Compound & Space group & lab value & Functional & Mean linear expansion coefficient α at 300 K [ppm/°C] & Heat-capacity-weighted average of the mode Grüneisen parameters at 300 K & Heat capacity C_p at 300 K [J/(mol K)] & Entropy (298.15 K) [J/(mol K)] \\
\hline
B2 MgSc & - & - & DFT-PBEsol & 14.39 & 1.268 & 49.02 & 63.40 \\
cubic Mg4CuAg3Sb4 & P-43m & - & DFT-PBEsol & 16.11 & 1.821 & 295.8 & 456.4 \\
Cu2InGaS4 & I-4 & - & PET-OMAD-S (machine-learned potential) & 7.341 & 0.881 & 182.72 & 257.12 \\
γ-CuI & - & linear thermal expansion coefficient 19.2 10⁻⁶/K, heat capacity 52.6 J/(mol K) (sphalerite), standard entropy 96.6 J/(mol K) (298.15 K, from the low-temperature data reported by King et al.) & DFT (LDA) & 11.51 & 1.229 & 49.00 & 86.10 \\